DFT results

| compound | symmetry | case | method | remark | result | experiment |
|---|---|---|---|---|---|---|
| KTl4I5 | Immm | - | r2SCAN+rVV10 | - | shortest K–I bond length 3.48 Å; shortest Tl–I bond length 3.48 Å | - |
| Ca2AgN | Cmcm | (110) surface, 10.4 Å film | PET-OMAD-S (machine-learned potential) | - | E_surf 0.96 J m-2 | - |
| Cu5ZnSi | Cmcm | - | DFT (r2SCAN) | - | DOS(EF) 0.20 per eV per atom | - |
| Zr2HgN | Cmcm | - | PET-OMat-S (machine-learned potential) | without LO-TO splitting | top zone-centre optical mode 517 cm⁻¹ | - |
| CaIn2Ge2 | P-3m1 | - | DFT (r2SCAN) | - | plasma energy ħω_p 1.66 eV; vF,rms 5.20 ×10⁵ m/s; ρλ 103 ×10⁻¹⁶ Ω m²; min. plasma freq. 1.25 eV; highest plasma frequency ωp in any direction 1.83 eV; ρλ product along the best axis 91.9 ×10⁻¹⁶ Ω m² | - |
| Sr5Sn2Te2 | Cmce | - | r2SCAN+rVV10 | - | mean Bader atomic volume of strontium 21.9 Å³; mean Bader atomic volume of tin 50.3 Å³; mean Bader atomic volume of tellurium 54.0 Å³ | - |
| SrAlNbO5 | C2/c | - | at 0 K, the Pockels tensor | - | max. clamped EO coefficient rij 0.00 pm/V; maximum clamped n³r/ε (ε along the applied field) 0.00 pm/V; maximum clamped electro-optic figure of merit n³r 0.0 pm/V | - |
| Pd2Pt3Au | C2/m | - | DFT (r2SCAN) | - | electronic density of states N(EF) with SO coupling 1.41 per eV per atom | - |
| hexagonal sodium phosphide | P63/mmc | n-type conduction | HSE06+SOC | - | peak τ-scaled power factor σS²/τ at 300 K 1.4 ×10¹⁰ W/(m K² s); peak τ-scaled power factor σS²/τ at 600 K 3.9 ×10¹⁰ W/(m K² s); peak τ-scaled power factor σS²/τ at 900 K 7.1 ×10¹⁰ W/(m K² s) | - |
| CaCo | R-3m | - | r2SCAN+SOC | - | orbital magnetic moment of cobalt with spins along the a axis 0.060 μB | - |
| Ti5VC5 | C2/m | - | DFT (r2SCAN) | - | B0 236 GPa | - |
| Sr2ScTiO6 | C2/m | - | DFT (r2SCAN) | - | ρλ figure of merit along the worst transport axis 29.7 ×10⁻¹⁶ Ω m²; spin polarization of the current -100 % | - |
| CsCl-type LaAg | - | - | vdW-DF3-opt2 | - | B0 57 GPa | bulk modulus = 48.9 GPa (270 K, from measured elastic constants) |
| NaF(100) [Fm-3m]/KI(100) [Fm-3m] heterostructure | - | - | r2SCAN+rVV10 with HSE06 band edges | - | valence band offset Ev(NaF) − Ev(KI) -2.63 eV; conduction band offset Ec(NaF) − Ec(KI) 1.49 eV | - |
| V2Mn3Al | P4/mmm | - | PBEsol+DMFT | - | calculated band gap 0.00 eV | - |
| ZnPtCl6 | C2 | - | r2SCAN+rVV10 | - | mean Bader atomic volume of zinc 10.2 Å³; mean Bader atomic volume of platinum 14.1 Å³; mean Bader atomic volume of chlorine 26.5 Å³ | - |
| cotunnite-type strontium hydride | - | - | hybrid DFT (HSE06) | - | calculated smallest valence-to-conduction band separation at the same k-point 4.92 eV | - |
| Sc4Zn2InGa | R-3m | - | DFT (r2SCAN) | - | DOS(EF) 0.68 per eV per atom | - |
| RuPd2Pt | P4mm | - | DFT (r2SCAN) | - | R at λ = 450 nm 74 %; R at λ = 550 nm 76 %; R at λ = 633 nm 78 %; R at λ = 650 nm 78 % | - |
| film of Ti(10-11) [P63/mmc] on BaTiO3(100) [P4mm] | - | - | r2SCAN+rVV10 | this method failed a lab check: work of separation | W_sep 3.33 J m-2 | - |
| clinopyroxene zinc metasilicate | - | Si-on-Zn antisite defect (Si_Zn), site 4e at 0 0.77 0.25, in the growth that favours it most | r2SCAN with HSE06 band edges | further charges may be stable | formation energy at the VBM for charge state +2 -5.40 eV; formation energy at the VBM for charge state +1 -0.71 eV; formation energy at the VBM for charge state 0 3.98 eV | - |
| NbRu3Al2 | P4/mmm | - | DFT (r2SCAN) | - | volume-normalised absorption cross-section of a small spherical particle in water over 400–700 nm 8.5 μm²/μm³; volume-normalised absorption cross-section of a small spherical particle in water over 700–1350 nm 5.6 μm²/μm³ | - |
| Au5Ni4 | C2/m | spins ferromagnetic | DFT-PBEsol | - | density of states within about 0.4 eV of the Fermi energy 1.400 states/eV per atom; largest atomic spin magnetic moment 0.291 μB | - |
| La4RhIn12 | Im-3m | - | DFT (r2SCAN) | - | (1/ρ)(dρ/dT) at 300 K 0.35 % per K; volume resistivity at 77 K 6.0 uOhm cm; 8 nm wire resistivity at 300 K along the best of three axes 64 uOhm cm; current-weighted average electron MFP ⟨ℓ⟩ at 300 K 9.7 nm; Drude lifetime τD at T = 300 K 15 fs; carrier thermal conductivity at 300 K according to the Wiedemann–Franz law 25 W m⁻¹ K⁻¹ | - |
| C12H22Co5O14 | P-1 | - | r2SCAN+rVV10 | - | bulk modulus divided by modulus of rigidity 2.24; P-wave velocity VP 4.37 km s⁻¹; S-wave velocity VS 2.31 km s⁻¹; mean sound speed 2.59 km s⁻¹; Debye temp. 373 K; minimum phonon thermal conductivity 1.2 W m⁻¹ K⁻¹ | - |
| orthorhombic lanthanum ferrite | - | at 300 K | r2SCAN+U | - | third-order force as a percentage of the second-order force for classical thermal displacements 14; percentage share of four-phonon interactions in the scattering of heat-conducting phonons 6; tunnelling contribution as a percentage of thermal conductivity 11 | - |
| Rb2Ce2PaSe6 | C2/m | - | r2SCAN+rVV10 | - | Pa 5f orbital occupancy per atom 1.8; centroid of the occupied Pa 5f PDOS (E_VBM = 0) -1.02 eV; Se 4p orbital occupancy per atom 4.7; centroid of the occupied Se 4p PDOS (E_VBM = 0) -2.89 eV | - |
| InGaP2 (010) surface | Cm | 6.0 Å film | r2SCAN+SOC | - | calculated band gap 0.82 eV | bulk Ga0.5In0.5P (alloy, F-43m): band gap = 1.98 eV |
| Ca4Cu3In | Pmm2 | - | DFT (r2SCAN) | - | plasma energy ħω_p 3.90 eV; vF,rms 4.90 ×10⁵ m/s; ρλ 17.6 ×10⁻¹⁶ Ω m²; min. plasma freq. 3.06 eV; highest plasma frequency ωp in any direction 4.58 eV; ρλ product along the best axis 13.0 ×10⁻¹⁶ Ω m² | - |
| La5NdAl6O18 | P321 | - | Slack's formula on r2SCAN's elastic constants | - | κL (Slack, 300 K) 10.2 W m⁻¹ K⁻¹ | - |
| LuTaO4 | I-4m2 | - | SCAN+rVV10 | - | hole effective mass mh* harmonically averaged over directions 2.522 m₀ | - |
| film of Li(110) [Im-3m] on MoSi2(001) [I4/mmm] | - | - | r2SCAN+rVV10 | - | W_sep 2.20 J m-2; closest atomic contact across the interface 2.45 Å; ΔΦ (Li relative to MoSi2) -1.32 eV | - |